First-principles data

| Crystal | Space group | Functional | Result | lab value |
|---|---|---|---|---|
| Ti6Sn7O26 | C2/c, No. 15 | r2SCAN | shear modulus 90 GPa; E 235 GPa | - |
| MgIrGa | I212121, No. 24 | r2SCAN | shear modulus 65 GPa; E 168 GPa | - |
| C24H38Br2NiO2P2 | P-1, No. 2 | r²SCAN+rVV10 | shear modulus 5.7 GPa; E 14.7 GPa; Poisson's coefficient ν 0.30; crystallographic density D_x 1.69 g/cm^3; bulk modulus (K) 11.4 GPa; universal elastic anisotropy index 1.2 | - |
| ZnInGaS4 | I-4, No. 82 | r2SCAN | shear modulus 24.6 GPa; E 62.3 GPa; Poisson's coefficient ν 0.27; crystallographic density D_x 3.94 g/cm^3; bulk modulus (K) 44.1 GPa; universal elastic anisotropy index 1.1 | - |
| ErAlGe | Cmcm, No. 63 | r2SCAN | shear modulus 63.6 GPa; E 155 GPa; Poisson's coefficient ν 0.22; crystallographic density D_x 7.51 g/cm^3; bulk modulus (K) 91.5 GPa; universal elastic anisotropy index 0.32 | - |
| HoNi10Si2 | P4/nmm, No. 129 | r2SCAN | shear modulus 83.4 GPa; E 218 GPa; Poisson's coefficient ν 0.31; crystallographic density D_x 8.88 g/cm^3; bulk modulus (K) 189 GPa; universal elastic anisotropy index 0.11 | - |
| Ni5AlP | P4/mmm, No. 123 | r2SCAN | shear modulus 104 GPa; E 267 GPa; Poisson's coefficient ν 0.28; crystallographic density D_x 7.45 g/cm^3; bulk modulus (K) 206 GPa; universal elastic anisotropy index 0.19 | - |
| LaNiPtAl | R3m, No. 160 | r2SCAN | shear modulus 31.5 GPa; E 85.2 GPa; Poisson's coefficient ν 0.35; crystallographic density D_x 8.78 g/cm^3; bulk modulus (K) 96.2 GPa; universal elastic anisotropy index 1.0 | - |
| Na3OsH7 | P42/mnm, No. 136 | r2SCAN | shear modulus 19.3 GPa; E 48.0 GPa; Poisson's coefficient ν 0.25; crystallographic density D_x 3.73 g/cm^3; bulk modulus (K) 31.6 GPa; universal elastic anisotropy index 0.26 | - |
| orthorhombic GeS | Pnma | r²SCAN+rVV10 | shear modulus 23.6 GPa; E 56.4 GPa; Poisson's coefficient ν 0.20; crystallographic density D_x 4.12 g/cm^3; bulk modulus (K) 26.4 GPa; universal elastic anisotropy index 1.5 | density 4.2 g/cm³ (orthorhombic, B16 type), bulk modulus 40.7 GPa (alpha-SnS type) |
| La2YBi2 | P4/mbm, No. 127 | r²SCAN+rVV10 | shear modulus 34.7 GPa; E 85.7 GPa; Poisson's coefficient ν 0.23; crystallographic density D_x 7.87 g/cm^3; bulk modulus (K) 53.7 GPa; universal elastic anisotropy index 0.17 | - |
| Bi12SiO20 | I23 | r2SCAN | shear modulus 31.1 GPa; E 80.2 GPa; Poisson's coefficient ν 0.29; crystallographic density D_x 9.08 g/cm^3; bulk modulus (K) 63.5 GPa; universal elastic anisotropy index 0.78 | shear modulus 33 GPa, Young's modulus 84 GPa, Poisson's ratio 0.28, density 9.21 g/cm³ (cubic, single crystal), bulk modulus 63 GPa (powder, synchrotron X-ray diffraction under pressure) |